Calculated properties

crystal	symmetry	case	measured	method	remark	result
In2PS	P-6m2	-	-	r²SCAN	-	calculated band gap 0.00 eV
Al₃GaN₄	Cm, no. 8	-	-	r²SCAN	-	atomic volume 10.7 Å^3/atom
LiBr (100)/FeSi (100) interface	-	-	-	r2SCAN+rVV10	-	work per unit area to separate the interface into two free surfaces 0.598 J/m^2; minimum atom–atom distance between film and substrate 2.47 angstrom; interface dipole (ID) -0.807 eV
ZnCu₂Ti	F4̄3m, no. 216	-	-	HISS	-	D(E) averaged from about 0.2 eV below to about 0.2 eV above EF 0.315 states/eV per atom; Fermi-surface average of vF 5.507 10⁵ m/s
stannite SnCdCu₂Se₄	I4̄2m, no. 121	+4.5% shear deformation between [100] and [001]	unstrained SnCdCu2Se4 (I-42m): band gap 0.96 eV	GGA-PBEsol	-	calculated band gap 0.00 eV
CrV₂Ge₆	C222, no. 21	-	-	r²SCAN	-	vanadium 3d density of states at the Fermi energy per eV per vanadium atom 0.61; chromium 3d density of states at the Fermi energy per eV per chromium atom 0.40; germanium 4s density of states at the Fermi energy per eV per germanium atom 0.012; germanium 4p density of states at the Fermi energy per eV per germanium atom 0.057
MgAl2TiO6	R3	-1.2% uniaxial strain along [0001]	-	GGA-PBEsol	-	calculated band gap 3.50 eV
Rh₄MnCa₂P₃	P4̄m2, no. 115	-	-	r²SCAN	-	formation energy per atom -0.97 eV atom⁻¹
Y₄N₂Te₂S	C2/m, no. 12	-	-	r²SCAN	-	RMS atomic displacement (Te, a axis, 298 K) 0.085 angstrom; r.m.s. amplitude of vibration of tellurium parallel to the b axis at 298 K 0.083 angstrom; rms displacement of Te along c at 298 K 0.091 angstrom; RMS atomic displacement (S, a axis, 298 K) 0.093 angstrom; r.m.s. amplitude of vibration of sulfur parallel to the b axis at 298 K 0.078 angstrom; rms displacement of S along c at 298 K 0.081 angstrom
Ca2MgSi2	P4/mbm	-	-	r²SCAN	-	optical dielectric constant (real part, 633 nm) 3.3; absorptive part ε2 of the complex permittivity for 633 nm light 8.7
Pd₂Se₃	R3̄m, no. 166	-	-	vdW-DF-C09	doubtful: it includes the strain energy of another functional's geometry	formation energy per atom -0.25 eV atom⁻¹
ZnTi₄C₂Sb	P6̄m2, no. 187	-	-	r²SCAN	-	small-sphere absorption in water over the 400–700 nm range 17 μm²/μm³; small-sphere absorption in water over the 700–1350 nm range 5.3 μm²/μm³